Calculated properties

Compound & Symmetry & Functional & Remark & Result & measured \\
\hline
zircon-type LuPO$_4$ & - & DFT (r2SCAN) & - & linear CTE α$_{avg}$ (300 K) 4.501 ppm/K; linear thermal expansivity normal to the c-axis at room temperature 4.229 ppm/K; α$_c$ at room temperature 5.044 ppm/K; mode-averaged Grüneisen parameter at room temperature 0.907; heat capacity at room temperature under constant pressure 99.12 J/(mol K); entropy at 298.15 K 96.00 J/(mol K) & linear thermal expansion coefficient = 6.2 10⁻⁶/K (zircon, 293 to 1273 K, dilatometer), linear thermal expansion coefficient = 6 10⁻⁶/K (in the basal plane, 298 to 1273 K, high-temperature powder XRD), linear thermal expansion coefficient = 7.2 10⁻⁶/K (along c, 298 to 1273 K, high-temperature powder XRD), heat capacity = 99.72 J/(mol K) (298.15 K, fit to adiabatic and drop calorimetry), standard entropy = 99.72 J/(mol K) (298.15 K, adiabatic calorimetry) \\
InGa3N4 & P-43m & DFT (r2SCAN) & - & linear CTE α$_{avg}$ (300 K) 3.822 ppm/K; mode-averaged Grüneisen parameter at room temperature 0.843; heat capacity at room temperature under constant pressure 145.28 J/(mol K); entropy at 298.15 K 141.20 J/(mol K) & - \\
TiSiO$_4$ & Cmmm & DFT (r2SCAN) & - & linear CTE α$_{avg}$ (300 K) 4.972 ppm/K; mode-averaged Grüneisen parameter at room temperature 1.324; heat capacity at room temperature under constant pressure 99.00 J/(mol K); entropy at 298.15 K 72.00 J/(mol K) & - \\
TiV$_3$C$_4$ & Pm$\bar{3}$m & DFT (r2SCAN) & - & linear CTE α$_{avg}$ (300 K) 6.874 ppm/K; mode-averaged Grüneisen parameter at room temperature 1.975; heat capacity at room temperature under constant pressure 142.72 J/(mol K); entropy at 298.15 K 112.08 J/(mol K) & - \\
Cs$_2$SiH$_6$ & Fm$\bar{3}$m & DFT-LDA & doubtful & linear CTE α$_{avg}$ (300 K) 26.58 ppm/K; mode-averaged Grüneisen parameter at room temperature 1.479; heat capacity at room temperature under constant pressure 108.90 J/(mol K); entropy at 298.15 K 148.32 J/(mol K) & - \\
NiIn$_2$ & Fm$\bar{3}$m & PET-OMAD-S (machine-learned potential) & - & linear CTE α$_{avg}$ (300 K) 17.25 ppm/K; mode-averaged Grüneisen parameter at room temperature 2.150; heat capacity at room temperature under constant pressure 74.52 J/(mol K); entropy at 298.15 K 115.68 J/(mol K) & - \\
Al$_3$BP$_4$ & Cm & DFT (r2SCAN) & - & linear CTE α$_{avg}$ (300 K) 3.562 ppm/K; mode-averaged Grüneisen parameter at room temperature 0.589; heat capacity at room temperature under constant pressure 157.36 J/(mol K); entropy at 298.15 K 148.24 J/(mol K) & - \\
ordered Hf$_{0.75}$Zr$_{0.25}$H$_2$ & I4/mmm & DFT (r2SCAN) & - & linear CTE α$_{avg}$ (300 K) 5.591 ppm/K; mode-averaged Grüneisen parameter at room temperature 1.351; heat capacity at room temperature under constant pressure 29.745 J/(mol K); entropy at 298.15 K 38.91 J/(mol K) & - \\
Nb$_6$RhPt & Pm$\bar{3}$ & PET-OMAD-S (machine-learned potential) & - & linear CTE α$_{avg}$ (300 K) 7.390 ppm/K; mode-averaged Grüneisen parameter at room temperature 1.777; heat capacity at room temperature under constant pressure 194.32 J/(mol K); entropy at 298.15 K 295.20 J/(mol K) & - \\
theta-Al$_2$O$_3$ & - & DFT (PBEsol) & - & linear CTE α$_{avg}$ (300 K) 4.245 ppm/K; mode-averaged Grüneisen parameter at room temperature 0.858; heat capacity at room temperature under constant pressure 81.05 J/(mol K); entropy at 298.15 K 59.50 J/(mol K) & Al2O3 (hexagonal, R-3c): heat capacity = 79 J/(mol K); Al2O3 (phase not stated): linear thermal expansion coefficient = 7.5 10⁻⁶/K (ceramic, 298 to 873 K, 99.6% alumina), standard entropy = 50.9 J/(mol K) (298 K); Al2O3 (α, R-3c): Grüneisen parameter = 1.32 \\
LiAgGa2Te4 & I-4 & PET-OMAD-S (machine-learned potential) & - & linear CTE α$_{avg}$ (300 K) 11.23 ppm/K; mode-averaged Grüneisen parameter at room temperature 0.914; heat capacity at room temperature under constant pressure 191.04 J/(mol K); entropy at 298.15 K 330.24 J/(mol K) & - \\
ordered LiAlSi$_{0.25}$Ge$_{0.75}$ & P$\bar{4}$3m & DFT (PBEsol) & - & linear CTE α$_{avg}$ (300 K) 12.80 ppm/K; mode-averaged Grüneisen parameter at room temperature 1.163; heat capacity at room temperature under constant pressure 65.79 J/(mol K); entropy at 298.15 K 70.26 J/(mol K) & - \\